According to AFQMC on the volume (with the RPA's size correction), Zr$_3$GeO$_8$ in I-42m, No. 121 has a B$_{AFQMC}$ of 221 GPa, an AFQMC equilibrium volume of 10.84 Å³/atom and an AFQMC volume correction of -1.5 %. When it is measured, the volume is 10.91 Å³/atom (diffraction).
At the AFQMC on the volume (with the RPA's size correction) level, double perovskite barium zinc tungstate shows a B$_{AFQMC}$ of 160.1 GPa, an AFQMC equilibrium volume of 13.33 Å³/atom and an AFQMC volume correction of -0.7 %. In the lab, it shows a volume of 13.37 Å³/atom (diffraction).